NaLiPb2Br6 (R3) by r²SCAN+rVV10 shifted to the HSE06 gap -> n_∞ 2.06, electronic part of the relative permittivity (ε_el) 4.25, refractive index n (λ = 589 nm) 2.15, birefringence Δn at long wavelengths 0.035, Δn at 589 nm 0.041, Abbe number 16
HfGeBr6 (C2/m) by r²SCAN+rVV10 -> calculated SOC-corrected minimum direct gap 2.53 eV
Rb4Pu3SnTe8 (R-3m) by r²SCAN+rVV10 -> electric field gradient (EFG) V_zz at tin nuclei -2.52 ×10²¹ V/m², asymmetry parameter η of the Sn EFG tensor 0.00
beta-anhydrous magnesium chloride, temp. 300 K by r²SCAN+rVV10 -> ω at 50% κ_ph accumulation 86 cm-1, ω at 90% κ_ph accumulation 175 cm-1
Ta5Se2 (I4/mmm) by r²SCAN+rVV10 -> exfoliation energy normalised by in-plane area 34.4 meV Å⁻², E_exf 55 meV atom⁻¹, monolayer density of states at the Fermi level 0.75 per eV per atom, monolayer work function 3.90 eV, layer thickness z_max − z_min from atomic coordinates 8.93 Å
Ga2GeO5 (P2_1/c) by r²SCAN+rVV10 -> mean refractive index change per unit pressure 0.54 10⁻³ per GPa, maximum stress-optic constant C 5.81 per TPa, maximum acousto-optic figure of merit M_2 for longitudinal waves 0.78 10⁻¹⁵ s³/kg, max. Brillouin FOM (n⁷p²/ρv) 20.5 10⁻⁹ m² s/kg
Ho2LuN3 (P-3m1) by r²SCAN shifted to the HSE06 gap (remark: 4f levels left out) -> calculated blueshift of the absorption onset from the bandgap 0.55 eV, threshold energy for direct absorption of 10 per micrometer 1.51 eV, α at 589 nm (direct transitions only) 21 per μm, ideal solar cell efficiency for a 0.5 μm thick absorber with direct absorption only 16.8 %
BaNiP (Cmce) by r2SCAN meta-GGA -> Ba 5p PDOS per atom integrated over occupied states 6.0, DOS-weighted average of E − E_F over occupied Ba 5p states -13.92 eV, Ni 3d PDOS per atom integrated over occupied states 9.0, DOS-weighted average of E − E_F over occupied Ni 3d states -2.14 eV, P 3p PDOS per atom integrated over occupied states 4.4, DOS-weighted average of E − E_F over occupied P 3p states -3.39 eV
Ru (P63/mmc), V migration by the vacancy mechanism, hcp, on Ru's site, paired with a vacancy of Ru by r2SCAN meta-GGA -> migration barrier for 3D percolation 2.03 eV, highest transition-state energy among solute hops 1.09 eV, Q (diffusion) 4.94 eV, E_form(vacancy) 2.89 eV, solute-vacancy binding energy (positive = attractive) -0.02 eV
ScMgPdZn (F-43m) by r2SCAN meta-GGA -> ⟨q_Bader⟩(Sc) 1.53 e, ⟨q_Bader⟩(Mg) 1.55 e, ⟨q_Bader⟩(Pd) -1.98 e, ⟨q_Bader⟩(Zn) -1.11 e
Rb2PuBr2Cl4 (C2/m) by r²SCAN+U -> absolute difference between majority- and minority-spin VBM energies 0.37 eV, opposite-spin conduction band edge above the CBM 1.10 eV
Sr6TeSe3S2 (C2/m), temp. 300 K by r²SCAN+rVV10 -> third- to second-order force ratio F_3/F_2 in percent at classical thermal displacements 18, 100 × τ_4ph⁻¹/τ_total⁻¹ for heat-carrying modes 8, wave-like tunneling share of κ_L in percent 4
La2Pd9Al (Cmmm) by r2SCAN meta-GGA -> Al quadrupolar coupling magnitude 11.5 MHz, Al NQR frequency ν_NQR (highest line) 3.30 MHz
Ca3Ag6In5 (Immm) by r2SCAN meta-GGA -> ħω_p 4.30 eV, Fermi-surface rms average of v_F 6.20 ×10⁵ m/s, ρ_0λ product 17.7 ×10⁻¹⁶ Ω m², minimum plasma energy ħω_p 3.98 eV, maximum plasma energy ħω_p 4.66 eV, ρλ along the most favorable axis 15.0 ×10⁻¹⁶ Ω m²
PbSn4MgSe6 (P2/m) by PET-OMat-S (machine-learned potential) -> bulk modulus B 48 GPa
Zn2AsP (P2_12_12_1) by HSE06 hybrid DFT -> calculated energy gap 1.16 eV
BaSr2O3 (P-3m1), Sr-site Ni (Ni(Sr)), optimal growth conditions for forming the defect by r²SCAN with HSE06 band edges -> defect formation energy of the 0 charge state for E_F at the valence band edge 1.85 eV, defect formation energy of the -1 charge state for E_F at the valence band edge 4.92 eV, defect formation energy of the -2 charge state for E_F at the valence band edge 8.74 eV
Ti5MnFe4 (P4/mmm) by r2SCAN meta-GGA -> absorption cross section per unit volume of a small sphere in water from 400 to 700 nm 6.9 μm²/μm³, absorption cross section per unit volume of a small sphere in water from 700 to 1350 nm 2.8 μm²/μm³
SrScAs (I4/mmm) by r²SCAN+rVV10 -> average Bader volume of Sr 21.2 Å^3, average Bader volume of Sc 17.7 Å^3, average Bader volume of As 38.9 Å^3
Pb4Se2STe (Cm), uniaxial strain ∥ [001]: +2%, transverse dimensions constant by GGA-PBEsol -> calculated smallest valence-to-conduction band gap at the same k-point 0.375 eV
wolframite-type scandium orthotantalate by r2SCAN meta-GGA -> E_hull 0.0 meV atom⁻¹, E_coh 7.37 eV/atom, density ρ 6.89 g/cm3, formation energy per atom including spin-orbit coupling -3.479 eV/atom
MgHgZn2Se4 (R3m) by r2SCAN meta-GGA (remark: doubtful) -> lattice thermal conductivity κ_L along c at 300 K 0.429 W/(m·K)
LiNi(SO4)F (P-1) by r²SCAN+U -> magnetic moment 0.00 Bohr magnetons per atom
Al2TeS4 (I4/m) by r2SCAN meta-GGA -> electron Fröhlich parameter α_e 1.95, binding energy of the electron polaron 69 meV, conduction-band polaron mass 1.4 m₀, hole–LO-phonon Fröhlich coupling α_h 1.94, polaronic binding energy of a hole 68 meV, polaron mass for holes 1.5 m₀
NSe2O (P-1), at 1 GPa by HSE06+D3(BJ) -> calculated smallest valence-to-conduction band gap at the same k-point 1.976 eV
monoclinic gallium sesquioxide, Ga-site Ge complexed with Ga-site In (Ge(Ga)–In(Ga)) by HSE06 hybrid DFT -> total magnetic moment in charge state +1 0 μ_B
LaYO2Te (I4mm), at 300 K by r2SCAN meta-GGA -> a-axis lattice thermal conductivity of a single 100 nm grain 5.4 W/(m·K), b-axis lattice thermal conductivity of a single 100 nm grain 5.4 W/(m·K), lattice thermal conductivity along the c axis within a single 100 nm grain 1.6 W/(m·K)
In2BiAs (I-42d) by r²SCAN+rVV10 -> intensity reflection coefficient at 450 nm 38 %, intensity reflection coefficient at 550 nm 39 %, intensity reflection coefficient at 633 nm 43 %, intensity reflection coefficient at 650 nm 44 %
LTO La2NiO4 by r²SCAN+U -> cell volume per atom 13.7 Å3/atom [observed: volume 13.44 Å³/atom (diffraction)]
Mg2NiAg (P4/mmm) by DFT-LDA -> lowest optical phonon frequency at Γ (imaginary shown as negative) 115.7 cm-1
Mg3ZnO4 (Pm-3m) by G0W0 with the Bethe-Salpeter equation (from r²SCAN) -> lowest zero-momentum exciton energy E_X (G0W0/BSE) 6.06 eV, calculated binding energy of the exciton associated with the optical gap 0.32 eV
Sc4Ru3Si (P4/mmm) by r2SCAN meta-GGA -> CIELAB lightness 74, color coordinate a* 2, CIELAB b* (+ yellow, − blue) 3, CIELAB chroma C* 4